Q: What does r2SCAN give for Ti4CN (space group P21/c)?
A: The interband ε2 (3 eV) is 13 and the interband ε2 (5 eV) is 7.7.

Q: What does r2SCAN+rVV10 give for Na6MoBr12 (space group R-3)?
A: The distance to the next valence band is 0.01 eV.

Q: What does mBEEF give for tetragonal Au₂Nb₃ (space group I4/mmm)?
A: The density of states within about 0.2 eV of the Fermi level is 0.649 states/eV per atom.

Task: estimate the r2SCAN+rVV10 result for orthorhombic Cu₂AgRbBr₄ (space group I222).
Answer: mean Bader charge (Rb) 0.84 e, mean Bader charge (Ag) 0.48 e, mean Bader charge (Cu) 0.45 e and mean Bader charge (Br) -0.56 e

Q: What does r2SCAN give for tetragonal Al₁₄Ti (space group P4₂/mnm)?
A: The states at the Fermi level is 0.39 per eV per atom.

Q: What does r2SCAN give for orthorhombic silver aluminium oxide (ε_[001] = +4.5%, uniaxial) (remark: without LO-TO splitting)?
A: The top optical phonon is 841 cm-1.
As measured, unstrained AgAlO2 (3-layer polytype, R-3m) has a highest zone-centre phonon of 711 cm⁻¹ (powder, Raman).

Q: What does HSE06 give for rhombohedral CoNdH₆ (space group R3̄m) (remark: 4f levels left out)?
A: The calculated band gap is 2.73 eV.

Task: estimate the r2SCAN result for orthorhombic Sn₂Ca₅ (space group Cccm).
Answer: colour CIELAB (L*) 77, colour CIELAB (a*) 0.00, colour CIELAB (b*) 3 and colour CIELAB (C*) 3

Task: estimate the r2SCAN result for orthorhombic RhY₂Si (space group Amm2).
Answer: density 5.84 g/cm³, energy above competing phases 31 meV/atom, cohesive energy 5.48 eV/atom and states at Fermi level 0.59 per eV per atom

Task: estimate the r2SCAN+rVV10 result for C4H2N3O4Rb (space group P21/c).
Answer: electron density of states mass 3.7 m_e, effective density of conduction states at 300 K 1.8e+20 per cm³, distance to the next conduction band 0.00 eV, hole mass 13 m_e, hole density of states mass 18 m_e and effective density of valence states at 300 K 1.9e+21 per cm³

Task: estimate the r2SCAN+rVV10 result for 2H-WSe2 (space group P63/mmc) (at 300 K).
Answer: cubic forces at classical thermal displacements percent of harmonic 12, four phonon percent of heat carrying phonons scattering 2 and tunnelling percent of conductivity 0.00

Task: estimate the r2SCAN+U shifted to the HSE06 gap result for Sr5Mn5O13 (space group P4/m).
Answer: refractive index at 589 nm (across c) 3.14 and refractive index at 589 nm (along c) 2.50

Task: estimate the r2SCAN+SOC result for hole carriers in cubic Cd₇MgTe₈ (space group F4̄3m).
Answer: highest power factor over relaxation time (300 K) 6.1 ×10¹⁰ W/(m K² s), highest power factor over relaxation time (600 K) 17 ×10¹⁰ W/(m K² s) and highest power factor over relaxation time (900 K) 29 ×10¹⁰ W/(m K² s)

Q: What does PBEsol+SOC give for Zr5AlSn3 (space group P63/mcm)?
A: The root mean square Fermi speed is 0.29 ×10⁶ m/s, the coupling weighted logarithmic mean phonon energy is 14 meV, the coupling weighted root mean square phonon energy is 17 meV, the lambda times mean square phonon energy is 130 meV², the phonon energy below which half of lambda lies is 14 meV and the highest phonon energy is 43 meV.

Q: What does r2SCAN give for hexagonal Hg₂Yb (space group P6/mmm)?
A: The shear modulus is 24 GPa and the Young's modulus is 62 GPa.

Task: estimate the HSE06 result for orthorhombic Cs₄Mo₅O₂₂P₂ (space group C222₁).
Answer: calculated band gap 4.79 eV

Task: estimate the r2SCAN result for cubic Al₂IrV (space group Fm3̄m).
Answer: volume 14.0 Å³/atom

Q: What does r2SCAN+SOC give for negative charge carriers (e⁻) in high-temperature monoclinic bismuth orthophosphate?
A: The highest power factor over relaxation time (300 K) is 25 ×10¹⁰ W/(m K² s), the highest power factor over relaxation time (600 K) is 42 ×10¹⁰ W/(m K² s) and the highest power factor over relaxation time (900 K) is 50 ×10¹⁰ W/(m K² s).

Q: What does r2SCAN+U give for monoclinic W₂CrLiO₈ (space group C2/c) (for T = 600 K)?
A: The lattice thermal conductivity within one 100 nm grain (a) is 2.2 W/(m K), the lattice thermal conductivity within one 100 nm grain (b) is 1.8 W/(m K) and the lattice thermal conductivity within one 100 nm grain (c) is 3.3 W/(m K).

Q: What does r2SCAN+rVV10 and r2SCAN give for GaPSe3S (space group P1) (remark: signs depend on the cell's orientation)?
A: The piezoelectric strain coefficient (d21) is 0.4 pC/N, the piezoelectric strain coefficient (d22) is -0.6 pC/N, the piezoelectric strain coefficient (d23) is 0.2 pC/N, the piezoelectric strain coefficient (d24) is 0.2 pC/N, the piezoelectric strain coefficient (d25) is -2.4 pC/N and the piezoelectric strain coefficient (d26) is 0.1 pC/N.

Task: estimate the HSE06+SOC result for Si0.53125Ge0.46875/Ge on Si0.25Ge0.75(001).
Answer: electron barrier from the first layer into the second 0.327 eV, hole barrier from the first layer into the second -0.430 eV, calculated first layer's gap 0.807 eV and calculated second layer's gap 0.704 eV

Q: What does MACE-MPA-0 (machine-learned potential) give for monoclinic PbZn₂As₃ (space group Cm)?
A: The bulk modulus is 53 GPa.

Task: estimate the r2SCAN result for MoO3 (space group Pnma).
Answer: density 4.33 g/cm³
When it is measured, the density is 4.72 g/cm³ (molybdite).

Task: estimate the r2SCAN result for orthorhombic RhZr₃Se (space group Cmcm).
Answer: states at the Fermi level 0.42 per eV per atom

Q: What does r2SCAN give for tetragonal barium manganese arsenide (space group I4/mmm)?
A: The density is 5.64 g/cm³, the energy above competing phases is -183 meV/atom and the cohesive energy is 3.84 eV/atom.

Q: What does r2SCAN+rVV10 give for orthorhombic HfAg₂Cs₂Te₄ (space group C222)?
A: The energy above hull is 0.0 meV/atom, the cohesive energy is 3.64 eV/atom, the density is 5.99 g/cm³ and the formation energy with spin-orbit coupling is -0.904 eV/atom.

Q: What does r2SCAN with HSE06 band edges give for substitutional Al on the Si site in orthorhombic MgSi₂B₁₂ (space group Pnma) (4c position, (x, y, z) = (0.08, 0.25, 0.87), growth chemical potentials minimizing the defect's E_form)?
A: The formation energy with Fermi level at valence band top (charge +1) is 2.42 eV, the formation energy with Fermi level at valence band top (charge 0) is 2.15 eV and the formation energy with Fermi level at valence band top (charge -1) is 3.41 eV.

Q: What does r2SCAN give for rhombohedral BiHfCa₂O₆ (space group R3)?
A: The density of states within about 0.2 eV of the Fermi level is 0.364 states/eV per atom.

Task: estimate the r2SCAN result for tetragonal CuPt₆W (space group P4/mmm).
Answer: permittivity at 633 nm (ε1) -11 and permittivity at 633 nm (ε2) 55

Task: estimate the r2SCAN result for orthorhombic Nb₄TaTi₃ (space group Immm).
Answer: net moment 0.34 μB/atom

Q: What does r2SCAN give for Heusler GaNi₂Sc?
A: The plasma energy is 5.4 eV, the root mean square Fermi speed is 0.51 ×10⁶ m/s, the states of both spins at Fermi level is 0.58 per eV per atom, the electron phonon coupling lambda is 0.45, the transport electron phonon coupling is 0.51 and the phonon energy below which half of the transport coupling lies is 12 meV.

Task: estimate the r2SCAN+rVV10 result for MoSi₂N₄/PtSSe bilayer.
Answer: binding energy 17.34 meV/Å², spacing 3.397 Å and interface dipole -0.155 eV